| Crystal | Space group | Method | Remark | Result | experiment |
|---|---|---|---|---|---|
| Ca$_2$CoTiO$_6$ | P2$_1$/c, #14 | r²SCAN+U | - | hole mass 15° off the bc-plane normal 6.9 m_e; effective mass of holes in the b direction 8.2 m_e; hole effective mass m$_h$* at 15° from [001] 8.4 m_e | - |
| melt-quenched amorphous Se-As (43 at.% As, balance Se) | - | r²SCAN with HSE06's shift | a learned potential made the glass; this method failed a lab check: Tauc gap, between like materials | theoretical band gap energy by the Tauc method 1.544 eV | - |
| LuTaO$_4$ | I4$_1$/a, #88 | PBEsol | - | cell volume per atom 12 Å³/atom | LuTaO4 (P2/c): volume 11.92 Å³/atom (diffraction) |
| CrFePd6 | P4/mmm | MACE-MPA-0 (machine-learned potential) | - | cell volume per atom 15 Å³/atom | - |
| Sn$_3$C$_5$ | P-43m, #215 | MS1 | - | mean density of states in a window of roughly ±0.2 eV centred on E$_F$ 0.203 states/eV per atom | - |
| Tm$_3$InS$_6$ | Pnnm, #58 | r²SCAN shifted to the HSE06 gap | - | n$_∞$ 2.67; high-frequency dielectric constant 7.11; RI at 589 nm 2.87; static electronic birefringence 0.091; 589 nm birefringence 0.139; direct absorption edge (α = 1 μm⁻¹) 2.51 eV | - |
| Tl2Ag(CO3)2 | C2/m | r2SCAN | - | average Bader charge of Tl 0.83 e; average Bader charge of Ag 0.99 e; average Bader charge of C 2.32 e; average Bader charge of O -1.22 e | - |
| PtSiS3 | Pmma | r²SCAN+rVV10 | - | net spin moment 0.0 μB/atom | - |
| NbPt3Zn2 | P4/mmm | PBEsol | - | cell volume per atom 15 Å³/atom | - |
| Y$_2$Ti$_2$O$_5$Se$_2$ | I4/mmm, #139 | HSE06 + SOC | - | undoped Seebeck coefficient at 600 K in the density-of-states scattering model 419 uV/K; undoped Seebeck coefficient at 900 K in the density-of-states scattering model 124 uV/K | - |
| YIr$_2$Al$_4$ | Pnma, #62 | r2SCAN | - | lightness (L*) 80; color coordinate a* 0.00; CIELAB b* 9; C* 9 | - |
| Ga4N2AsSb | P3m1 | MACE-MPA-0 (machine-learned potential) | - | lowest zone-center optical phonon frequency (negative if imaginary) 28.50 1/cm | - |